[DFT (r2SCAN)] Zr2V3Ir (R-3m): volume = 16.5 Å³/atom
[DFT (LDA)] AuCu3-type LaPd3: volume = 17.5 Å³/atom; vs measured: volume 18.89 Å³/atom (diffraction)